Computed values

* YLuO2I2 in No. 99: PBEsol ΔSCF Stokes shift of Ce³⁺ 0.15 eV
* Ag2KPS4 in No. 121: r2SCAN meta-GGA volume 23 Å³ per atom; vs lab value: volume = 22.56 Å³/atom (diffraction)
* LaRb5O4 in No. 59: an optimally tuned hybrid (PBE-based, with a spin-orbit correction) calculated excess of the least direct gap over the band gap, by the optimally tuned hybrid 0.00 eV
* Sn3Zr5P in No. 193: r2SCAN meta-GGA volume 21 Å³ per atom
* zinc(II) bromide (ZnBr2) in No. 152: r2SCAN meta-GGA calculated band gap 3.8 eV
* LiGe in No. 166: r2SCAN meta-GGA formation energy -0.2 eV per atom
* Ba3Sn2O9H4 in No. 12: r²SCAN+rVV10 density 6.27 g/cm³, energy above competing phases 51 meV/atom, cohesive energy 4.81 eV/atom
* GaW5Si2 in No. 140: a learned potential, at 300 K with vibrations, on a structure that the potential relaxed and DFT didn't volume at 300 K with vibrations by a learned potential 14.65 Å³ per atom
* GaPBr4Cl4 in No. 82: r²SCAN+rVV10 volume 31 Å³ per atom
* hcp yttrium in No. 194: r2SCAN meta-GGA elastic constant C33 75.78 GPa, elastic constant C44 22.98 GPa, Drude plasma energy (mean over directions) 3.924 eV, Drude plasma energy (in the basal plane) 3.216 eV, Drude plasma energy (along c) 5.051 eV, resistivity times mean free path, ρλ (mean over directions) 10.73 10⁻¹⁶ Ω m²; vs lab value: C33 = 76.9 GPa (hcp, single crystal, 300 K), C44 = 24.31 GPa (hcp, single crystal, 300 K, adiabatic)
* germanium monophosphide (GeP) in No. 225: r²SCAN+D4 formation energy 0.1 eV per atom; vs lab value: GeP (C2/m): formation enthalpy = -21 kJ/mol, or -0.109 eV/atom (298.15 K)
* Cs3YF6 in R-3c: HSE06 hybrid DFT calculated band gap 8.2 eV